DFT results

| formula | symmetry | system | functional | V/N [A^3/atom] | experimental value |
|---|---|---|---|---|---|
| Mg2NiPtSn2 | P-4m2 | - | r2SCAN | 19.7 | - |
| tetragonal Sr2CuFeO3S | P4/nmm | - | r2SCAN | 14.8 | - |
| tetragonal YB2Br | I4/mmm | - | PBE | 19.2 | - |
| gamma-TiCu | P4/nmm | at 3 GPa | PBEsol | 13.6 | TiCu (P4/nmm) at ambient pressure: volume 14.22 Å³/atom (diffraction) |
| rock-salt niobium carbide | - | under an applied pressure of 2 GPa | MEAM (force field) | 11.8 | NbC (Fm-3m) at ambient pressure: volume 11.16 Å³/atom (diffraction) |
| tetragonal YAg2 | I4/mmm | - | PBE | 21.7 | - |
| rock-salt PbTe | Fm-3m | - | GFN1-xTB (tight binding) | 30.2 | volume 33.60 Å³/atom (diffraction) |
| hexagonal Hf2RuC | P63/mmc | - | r2SCAN | 15.1 | - |
| hexagonal SrAuSb | P63/mmc | - | r2SCAN | 28.3 | volume 27.40 Å³/atom (diffraction) |
| orthorhombic CaMgCd | Amm2 | - | r2SCAN | 26.1 | - |
| RuPtAgTi | F-43m | - | PBEsol | 15.0 | - |
| orthorhombic BiInMoO6 | Pca21 | - | r2SCAN | 13.1 | - |
| triclinic Sb2(AsO4)(PO4) | P-1 | - | r2SCAN | 14.7 | - |
| Nb2AlC MAX phase | P63/mmc | - | r2SCAN | 14.5 | - |
| orthorhombic Zr2TiGeO8 | Cmm2 | - | r2SCAN | 11.3 | - |
| monoclinic Sr3OsO6 | P21/c | - | PBE | 15.0 | - |